## Cs2TeI3Cl3 (Fmm2)
PET-MAD-S 1.6 (machine-learned potential) results
remark: doubtful: the cell and its end members may not have kept one structure
energy of mixing from Cs2TeI6 and Cs2TeCl6 in the Fm-3m structure: 23.91 meV/atom

## tetragonal Pr3Si6N11 (100) (P4bm, no. 100)
r2SCAN+rVV10 results
remark: 4f levels left out
surface semilocal ionisation energy: 4.84 eV
surface semilocal electron affinity: 1.52 eV

## rhombohedral Ca2Mg2Al15 (R-3m, no. 166)
r²SCAN results
bulk modulus: 68 GPa

## orthorhombic La2Pd (Pnma, no. 62)
r²SCAN results
permittivity at 633 nm (ε1): -7.9
permittivity at 633 nm (ε2): 17

## gamma-GaSe (R3m)
r2SCAN+rVV10 results
volume: 24.5 Å³ per atom
measured: GaSe (P63/mmc): volume = 24.24 Å³/atom (diffraction)

## monoclinic CuSn2As3 (Cc, no. 9), at 300 K
r2SCAN+rVV10 results
frequency below which heat is carried in 100 nm grains (50%): 51 cm-1
frequency below which heat is carried in 100 nm grains (90%): 105 cm-1

## hexagonal Hf2PN (P6_3/mmc, no. 194)
r²SCAN results
unscreened plasma energy of free electrons: 3.12 eV
least unscreened plasma energy over polarisations: 2.60 eV
lowest plasmon: 20.68 eV
sunlight absorbed by an opaque piece: 42 %
daylight through a 10 nm film: 24 %
width of hyperbolic range: 0.00 eV

## BaPt3Si (P4mm)
r²SCAN results
permittivity at 633 nm (ε2): 20

## triclinic copper titanate (CuTiO3) (P-1, no. 2)
r²SCAN results
nearest neighbours (Ti–O): 1.84 Å
nearest neighbours (Cu–O): 1.92 Å

## tetragonal Pb2ZrTiO6(100) [perovskite (110)] on top of orthorhombic ZrGeTe4(010)
r2SCAN+rVV10 results
work of separation: 0.299 J/m²
shortest distance across: 2.03 Å
interface dipole: -0.116 eV

## cubic C(100) on top of tetragonal PtS(101)
r2SCAN+rVV10 results
work of separation: 2.41 J/m²
shortest distance across: 1.81 Å
interface dipole: -0.16 eV

## orthorhombic Sc3IrSi3 (Pnma, no. 62)
r²SCAN results
formation energy: -1.04 eV per atom

## BaCaSe2 (P4/nmm)
r2SCAN+rVV10 results
energy above hull: 78 meV/atom
cohesive energy: 4.75 eV/atom
density: 4.44 g/cm³

## monoclinic CsCa(CO3)2 (C2/c, no. 15)
HSE06 results
computed band gap: 0.00 eV

## Ba3Ga2N4 (Pnna), at 600 K
r²SCAN results
lattice thermal conductivity (a): 1.0 W/(m K)
lattice thermal conductivity (b): 1.9 W/(m K)
lattice thermal conductivity (c): 0.91 W/(m K)

## RbKCl2F2 (Cmcm)
WC results
computed band gap: 2.78 eV

## tetragonal Y2MnRh5B2 (P4/mbm, no. 127)
r²SCAN results
volume: 14.3 Å³ per atom

## orthorhombic Sr4GaSi3 (Pmm2, no. 25)
r²SCAN results
elastic constant (C44): 30.1 GPa
elastic constant (C55): 28.5 GPa
elastic constant (C66): 43.6 GPa

## orthorhombic LaYPd2 (Amm2, no. 38)
r²SCAN results
nearest neighbours (La–Pd): 2.95 Å
nearest neighbours (Pd–Pd): 2.97 Å
nearest neighbours (Y–Pd): 3.03 Å

## orthorhombic Ni5GeO4(BO3)2 (Pmc2_1, no. 26)
r2SCAN+U shifted to the HSE06 gap results
refractive index at long wavelengths: 1.98
electronic permittivity: 3.93
refractive index at 589 nm: 2.04
birefringence at long wavelengths: 0.050
birefringence at 589 nm: 0.072
onset of direct absorption at 1 per μm: 3.08 eV

## orthorhombic palladium iodate (Pd(IO3)2) (Pbca, no. 61)
BLYP results
remark: it relaxed far from the starting structure
lattice constant a: 6.736 Å
lattice constant b: 7.044 Å
lattice constant c: 14.698 Å
measured: a = 5.839, b = 6.037, c = 15.071 Å (293 K, diffraction, on the paper's own axes)

## MnCuAs (Pnma)
r²SCAN results
mean Bader charge (Mn): 0.94 e
mean Bader charge (Cu): 0.11 e
mean Bader charge (As): -1.05 e

## YFe6Ge6 (Cmcm)
r²SCAN results
states at the Fermi level per eV per atom of its element (Y 4d): 0.44
states at the Fermi level per eV per atom of its element (Fe 3d): 0.47
states at the Fermi level per eV per atom of its element (Ge 4s): 0.034
states at the Fermi level per eV per atom of its element (Ge 4p): 0.15

## rhombohedral ZrTi6Sn2Si2 (R3m, no. 160)
HSE06 results
computed band gap: 0.00 eV

## hexagonal Al2AsP (P-6m2, no. 187), 1 + 1 superlattice
r²SCAN results
density: 3.903 g/cm³
mean distance to the nearest neighbour: 2.560 Å
lattice constant a: 3.660 Å
lattice constant c: 5.862 Å
mean distance from P to its 6 nearest neighbours: 2.548 Å
mean distance from As to its 6 nearest neighbours: 2.595 Å

## Mg3ReH7 (P63/mmc)
r²SCAN results
mean Bader charge (Mg): 1.67 e
mean Bader charge (Re): -0.46 e
mean Bader charge (H): -0.65 e

## orthorhombic YAsTe (Pnma, no. 62)
HSE06 results
computed band gap: 0.58 eV

## monoclinic lithium oxalate (Li2C2O4) (P2_1/c, no. 14), electrons
r2SCAN + spin-orbit coupling results
Seebeck coefficient at 900 K (doping 1e+18 per cm³): -812 μV/K
Seebeck coefficient at 900 K (doping 1e+19 per cm³): -613 μV/K
Seebeck coefficient at 900 K (doping 1e+20 per cm³): -415 μV/K
Seebeck coefficient at 900 K (doping 1e+21 per cm³): -218 μV/K

## monoclinic Ti3NbMn (C2/m, no. 12)
r²SCAN results
quadrupole coupling size (Mn): 12.5 MHz
highest NQR line (Mn): 3.71 MHz

## monoclinic MgZn4Co6O16 (Cm, no. 8)
r2SCAN+U results
formation energy: -1.34 eV per atom

## monoclinic Mn3Co4Ga5 (P2/m, no. 10)
r²SCAN results
bulk modulus: 131 GPa

## monoclinic Tl2Ag2PuSe4 (C2/m, no. 12)
r2SCAN+rVV10 results
hole mass (along b): 0.91 m_e
hole mass (at 22° from [101]): 1.1 m_e
hole mass (at 16° from [10−1]): 5.0 m_e